First-principles data

Ba4 Pd1 (I4/mmm) by r2SCAN+rVV10 → Vzz at the Pd nucleus 2.16 ×10²¹ V/m², palladium electric field gradient (EFG) asymmetry parameter 0.00, abs(CQ) for Pd 34.5 MHz, maximum palladium nuclear quadrupole resonance (NQR) frequency 10.3 MHz
Ca1 Ge6 Rh4 (I-42m) by r²SCAN → average volume per atom 17.5 Å³/atom
ordered W0.25Mo0.75 (Pm-3n) by r²SCAN → Mo–Mo nearest-neighbor distance 2.52 Å, closest W–Mo contact distance 2.81 Å
As2 P1 Sb1 (Pm), T = 600 K by r2SCAN+rVV10 (remark: metallic, and in good metals electrons carry most of the heat; the lattice part leaves out scattering by electrons, so may be too high) → grain-interior phonon thermal conductivity parallel to a at 100 nm grain size 0.79 W/mK, κL along b in a single 100 nm grain 5.0 W/mK, c-axis lattice thermal conductivity of a single 100 nm grain 1.4 W/mK
Au1 Si2 Y1 (Cmcm) by r²SCAN → ħω_p (intraband, unscreened) 4.43 eV, smallest principal value of unscreened ħω_p 4.07 eV, first (lowest) plasmon energy 15.03 eV, absorptance averaged over the solar spectrum in the opaque limit 41 %, luminous transmittance of a 10 nm thick film 21 %, width of the photon-energy range with hyperbolic dispersion 0.00 eV
Ga1 In1 Te4 Zn1 (I-4) by r2SCAN+rVV10 → average volume per atom 31.6 Å³/atom
Au (001)–BaO-terminated BaZrO3 (001) interface by r2SCAN+rVV10 (remark: this method failed a lab check: a work of adhesion's change between two substrates) → ideal work of separation 0.900 J/m^2, effective work of adhesion min(W_sep, 2γ_metal) 0.902 J/m^2, wetting angle θ 111 deg
Fm-3m Ag(111) on C2/c BeP2(110) by r2SCAN+rVV10 → shortest interatomic distance across the interface 2.39 Å, interface dipole potential step ΔV -0.76 eV
lutetium orthoarsenate (I4_1/amd), T = 300 K by r²SCAN → force from third-order IFCs as % of that from second-order IFCs at classical thermal displacements 14, percent 4-phonon contribution to τ⁻¹ of heat-carrying phonons 5, coherence contribution to lattice thermal conductivity in percent 3
NbNi5Zn4 (P4/mmm) by r²SCAN → width of the photon-energy range with hyperbolic dispersion 0.00 eV, absorptive part ε2 of the interband dielectric function averaged from 800 to 2500 nm 40
CsCdInP2 (C2/m), Si substituting for P (3-fold site), 1 in 12 by BEEF-vdW (remark: doubtful: it includes the strain energy of another functional's geometry) → ΔE_sub 1.80 eV
Sn2 Sr1 Zn2 (P4/nmm), 119Sn nuclear gamma resonance (NGR) spectrum by r²SCAN → average isomer shift relative to CaSnO3 or SnO2 2.02 mm/s
LiCr5S8 (Cm) by r²SCAN → antiferromagnetic ordering temperature 124 K, mean-field ordering temperature 239 K, paramagnetic Curie temperature θp 37 K, magnon bandwidth W 62 meV, largest spin-wave velocity 3.7 km/s
ordered Na0.5Li1.5BeTe1.5S0.5 (Cm) by r²SCAN (remark: doubtful: the cell and its end members may not have kept one structure) → mixing energy relative to NaLi3Be2S4 and NaLi3Be2Te4 in the Cm structure 12.64 meV per atom
C16H18CuN4O12 (P-1) by r2SCAN+rVV10 → me* 4.00 mₑ
Cs3TeO3F3 (R3) by HSE06+BSE → binding energy of the first direct exciton 2.542 eV, lowest bright exciton energy 3.111 eV
brookite titanium(IV) oxide (Pbca), Ti vacancy (V_Ti), growth conditions giving the lowest defect formation energy by r2SCAN with HSE06 band edges → formation energy ΔEf with the Fermi level at the center of the bandgap 3.86 eV
Li2PuSbSe4 (P2/m) by r²SCAN → average volume per atom 23.9 Å³/atom
Ba3 Mo2 O9 Zn1 (C2) by r2SCAN+U → Vzz at the Zn nucleus 0.97 ×10²¹ V/m², zinc electric field gradient (EFG) asymmetry parameter 0.90, abs(CQ) for Zn 2.86 MHz, maximum zinc nuclear quadrupole resonance (NQR) frequency 0.769 MHz, Vzz at the Mo nucleus -4.29 ×10²¹ V/m², molybdenum electric field gradient (EFG) asymmetry parameter 0.27
a-In21.2Ga14.5Hf3.5O60.7 by r2SCAN+rVV10 (remark: a learned potential made the glass) → harmonic cV at 500 K 0.445 J/(g K), harmonic cV at 600 K 0.459 J/(g K)
Nb4 Ti4 Zn1 (I4/mmm) by r²SCAN → free-carrier plasma frequency 3.97 eV, square root of the mean-square Fermi velocity 2.93 ×10⁵ m/s, bulk resistivity × electron mean free path 9.77 ×10⁻¹⁶ Ω m², lowest plasma frequency ωp 3.00 eV, highest plasma frequency ωp in any direction 5.42 eV, product of bulk resistivity and mean free path (ρ0λ) along the optimal axis 5.45 ×10⁻¹⁶ Ω m²
Mn2 Sb1 Se6 Tl2 (C2/m) by r2SCAN+rVV10 → density of electronic states at εF 0.37 per eV per atom
I6 Mg1 Sb1 Tl1 (P312) by r2SCAN+rVV10 → Vzz at the Sb nucleus -0.32 ×10²¹ V/m², antimony electric field gradient (EFG) asymmetry parameter 0.00, abs(CQ) for Sb 4.23 MHz, maximum antimony nuclear quadrupole resonance (NQR) frequency 1.27 MHz, Vzz at the I nucleus 32.6 ×10²¹ V/m², iodine electric field gradient (EFG) asymmetry parameter 0.95
TmNiO3 (P21/c) by r2SCAN+U → average volume per atom 10.3 Å³/atom; vs lab value: volume 10.44 Å³/atom (diffraction)